{"formula": "hexagonal ScCuSi (scandium copper silicide)", "sg": "P-62m", "case": "holes", "xc": "r2SCAN + SOC", "remark": "The undoped crystal's own electrons and holes change the coefficient by 10 μV/K or more up to 10²¹ per cm³ at 300 K, up to 10²¹ at 600 K and up to 10²¹ at 900 K, and the second set's often at heavier doping and lower temperature too. Those values, of which some even have their sign reversed, hang on the overlap, and on giving electrons and holes the same relaxation time. r2SCAN can close a real gap. HSE06 gives these bands no gap", "Seebeck coefficient at 600 K (doping 1e+18 per cm³) [μV/K]": -10, "Seebeck coefficient at 600 K (doping 1e+19 per cm³) [μV/K]": -10, "Seebeck coefficient at 600 K (doping 1e+20 per cm³) [μV/K]": -10, "Seebeck coefficient at 600 K (doping 1e+21 per cm³) [μV/K]": -1}
{"formula": "trigonal Ca2PtZn6 intermetallic", "sg": "P-3m1", "case": "(10-10) slab, CaZn-terminated, with 2 Zn beneath", "xc": "DFT (r2SCAN)", "outer atoms move out from slab middle (Ca) [Å]": 0.03, "outer atoms move out from slab middle (Zn) [Å]": -0.45}
{"formula": "ZnSnP2 (110)/AlInAs2 (112) [zincblende (110)] interface, coincidence cell 4", "xc": "r2SCAN+rVV10", "work of separation [J/m²]": 1.72, "shortest distance across [Å]": 2.38, "interface dipole [eV]": 0.17}
{"formula": "orthorhombic FeNi2Pd5 intermetallic", "sg": "Pbam", "xc": "DFT (r2SCAN)", "electrons per atom (filled shells, Fe 3d)": 6.4, "band centre from the Fermi level (filled shells, Fe 3d) [eV]": -3.92, "electrons per atom (filled shells, Ni 3d)": 8.7, "band centre from the Fermi level (filled shells, Ni 3d) [eV]": -1.89, "electrons per atom (filled shells, Pd 4d)": 9.3, "band centre from the Fermi level (filled shells, Pd 4d) [eV]": -3.07}
{"formula": "orthorhombic Mg2GaSbN4", "sg": "Pmn21", "case": "Sb-site vacancy (VSb)", "xc": "r2SCAN with HSE06 band edges", "unpaired electrons (charge +3)": 0.00, "unpaired electrons (charge +2)": 1, "unpaired electrons (charge +1)": 0.00, "unpaired electrons (charge 0)": 1, "unpaired electrons (charge -1)": 0.00}
{"formula": "orthorhombic CaAl4Te7 (calcium aluminum telluride)", "sg": "Pmn21", "case": "at 300 K", "xc": "r2SCAN+rVV10", "frequency below which heat is carried in 100 nm grains (50%) [cm-1]": 34, "frequency below which heat is carried in 100 nm grains (90%) [cm-1]": 93}
{"formula": "hexagonal KSnAs (potassium tin arsenide)", "sg": "P63mc", "xc": "r2SCAN and r2SCAN+rVV10", "remark": "signs depend on the cell's orientation", "electrons' part of the Pockels coefficient (r33) [pm/V]": 7.29, "electrons' part of the Pockels coefficient (r51) [pm/V]": 0.20, "electrons' part of the Pockels coefficient (r13) [pm/V]": 0.12}
{"formula": "tetragonal Y3Pd2Cu intermetallic", "sg": "P4/mmm", "xc": "r2SCAN+SOC", "volume [Å³/atom]": 21.2}
{"formula": "epsilon-Ag2V4O11", "case": "H interstitial defect (H_i)", "xc": "r2SCAN with HSE06 band edges", "transition level above valence band (+1/0) [eV]": 1.87, "transition level below conduction band (+1/0) [eV]": 0.03}
{"formula": "WAlB", "sg": "Cmcm", "case": "(010) surface, ending in Al over W", "xc": "DFT (r2SCAN)", "surface energy [J/m2]": 2.13}
{"formula": "tetragonal Sr2MnTeO6(121) surface", "sg": "I4/m", "case": "terminated by a half-occupied layer of Te, with SrO beneath", "xc": "r2SCAN+U", "calculated gap at face [eV]": 0.77}
{"formula": "monoclinic BaHfH6 (barium hafnium hydride)", "sg": "P2/c", "xc": "r2SCAN + SOC", "valence spin splitting [meV]": 0.00, "valence spin splitting coefficient α [eV Å]": 0.00, "conduction spin splitting [meV]": 0.00, "conduction spin splitting coefficient α [eV Å]": 0.00}
{"formula": "HfVGe", "sg": "P4/nmm", "case": "(112) surface", "xc": "DFT-PBEsol", "surface energy [J/m2]": 2.42}
{"formula": "WN (0001) on TiS3 (001)", "xc": "r2SCAN+rVV10 with HSE06 band edges", "remark": "this method failed a lab check: a barrier's change between two metals on one substrate", "electron barrier [eV]": 0.0214, "hole barrier [eV]": 1.06}
{"formula": "Dy2O3 (110)/Gd2O3 (110) interface", "xc": "r2SCAN+rVV10", "work of separation [J/m²]": 3.05, "shortest distance across [Å]": 2.24, "interface dipole [eV]": 0.344}
{"formula": "monoclinic Cu2CdSnSe2S2", "sg": "C2", "case": "substitutional Sb impurity at the Sn site (SbSn)", "xc": "r2SCAN with HSE06 band edges", "transition level above valence band (+1/0) [eV]": 0.64, "transition level below conduction band (+1/0) [eV]": 0.22}
{"formula": "rhombohedral Hf3Fe2Co7 intermetallic", "sg": "R-3m", "xc": "DFT (r2SCAN)", "states at Fermi level with spin-orbit coupling [per eV per atom]": 0.98, "cohesive energy with spin-orbit coupling [eV/atom]": 5.18}
{"formula": "tetragonal V2Fe2PtNi3 intermetallic", "sg": "I4mm", "xc": "PET-OMat-S (machine-learned potential)", "lowest optical phonon at the zone centre (negative if imaginary) [cm⁻¹]": 114.3}
{"formula": "orthorhombic TaV2Ir3Rh3Zn3", "sg": "Imm2", "xc": "DFT-PBEsol", "longitudinal speed of sound in a polycrystal [km/s]": 5.297, "transverse speed of sound in a polycrystal [km/s]": 2.670, "elastic Debye temperature [K]": 372.6}
{"formula": "orthorhombic ScInSe3 (scandium indium selenide)", "sg": "Cmc21", "xc": "HSE06 + SOC", "undoped Seebeck coefficient (a, 600 K) [μV/K]": -649, "undoped Seebeck coefficient (a, 900 K) [μV/K]": -432, "undoped Seebeck coefficient (b, 600 K) [μV/K]": 1214, "undoped Seebeck coefficient (b, 900 K) [μV/K]": 860, "undoped Seebeck coefficient (c, 600 K) [μV/K]": -912, "undoped Seebeck coefficient (c, 900 K) [μV/K]": -638}
{"formula": "orthorhombic CdZnO2 (cadmium zinc oxide)", "sg": "Pna21", "case": "substitutional Al impurity at the Zn site (AlZn)", "xc": "hybrid DFT (HSE06)", "transition level above valence band (+1/0) [eV]": 1.58, "transition level below conduction band (+1/0) [eV]": 0.02}
{"formula": "hexagonal SnGe (tin germanide)", "sg": "P-6m2", "case": "+0.75% uniaxial strain along [0001]", "xc": "DFT (r2SCAN)", "volume [Å³/atom]": 28.9}
{"formula": "trigonal Ca3Cu2Zn2P4 (calcium copper zinc phosphide)", "sg": "P-3m1", "case": "-3% uniaxial strain along [0001]", "xc": "DFT (r2SCAN)", "lattice constant a [Å]": 4.034, "lattice constant c [Å]": 14.24, "density [g/cm³]": 4.154, "mean distance to the nearest neighbour [Å]": 2.531, "shortest distance from Zn to its first shell of neighbours [Å]": 2.427, "longest distance from Zn to its first shell of neighbours [Å]": 2.480, "experiment": "unstrained Ca3Cu2Zn2P4 (P-3m1): a = 4.034, c = 14.604 Å (diffraction)"}
{"formula": "AlAs (110) grown on AlGaAs2 (100) [zincblende (110)], coincidence cell 3", "xc": "r2SCAN+rVV10", "remark": "this method missed its lab check", "valence offset (film less substrate) [eV]": -0.25, "conduction offset (film less substrate) [eV]": 0.05}
{"formula": "orthorhombic La3Mg2Pd2Si4 (lanthanum magnesium palladium silicide)", "sg": "Immm", "xc": "DFT (r2SCAN)", "field gradient Vzz (Mg) [×10²¹ V/m²]": -0.60, "field gradient's asymmetry (Mg)": 0.13, "quadrupole coupling size (Mg) [MHz]": 2.90, "highest NQR line (Mg) [MHz]": 0.868, "field gradient Vzz (Pd) [×10²¹ V/m²]": 15.3, "field gradient's asymmetry (Pd)": 0.02}
{"formula": "AlB2N3", "sg": "Imm2", "xc": "DFT (r2SCAN)", "lowest optical phonon at the zone centre (negative if imaginary) [cm⁻¹]": 367.7, "mean lattice thermal conductivity at 300 K [W/(m K)]": 145.3, "mean lattice thermal conductivity at 300 K with a single isotope of each element [W/(m K)]": 154.6}
{"formula": "orthorhombic LuFeAl2 intermetallic", "sg": "Cmcm", "case": "double counting: fixed, bands: pbesol, kelvin: 600", "xc": "PBEsol+DMFT at 600 K with a fixed double counting", "magnetic ions' share of the states at the poorer edge of the gap by DMFT, taken as 0 if there is no gap or a wide band sets it [%]": 0.00}
{"formula": "tetragonal ZrCuSiAs", "sg": "P4/nmm", "xc": "DFT (r2SCAN)", "remark": "metallic, and in good metals electrons carry most of the heat", "electronic thermal conductivity by Wiedemann Franz at 300 K [W/(m K)]": 42, "bulk over shear modulus": 1.61, "longitudinal sound speed [km/s]": 6.06, "transverse sound speed [km/s]": 3.53, "mean sound speed [km/s]": 3.92, "Debye temperature [K]": 462, "minimum lattice thermal conductivity [W/(m K)]": 1.1}
{"formula": "a-La2O3–SiO2 (41.8 mol% La2O3, 58.2 mol% SiO2)", "xc": "r2SCAN+rVV10", "remark": "a learned potential made the glass; this method failed its lab check; its conductivities tend to be low", "Allen-Feldman thermal conductivity at 300 K [W/(m K)]": 0.631, "thermal diffusivity at 300 K [mm²/s]": 0.306}
{"formula": "Am2Pd2Zn", "sg": "Immm", "xc": "DFT (r2SCAN)", "nearest neighbours (Pd–Zn) [Å]": 2.60, "nearest neighbours (Am–Pd) [Å]": 3.06}
{"formula": "monoclinic Zn6S5Te", "sg": "Cm", "xc": "DFT (r2SCAN)", "remark": "without LO-TO splitting", "top optical phonon [cm-1]": 337}
{"formula": "tetragonal Cu3ScS4 (copper scandium sulfide)", "sg": "I-42m", "case": "(102) slab", "xc": "DFT (r2SCAN)", "surface energy [J/m2]": 0.38}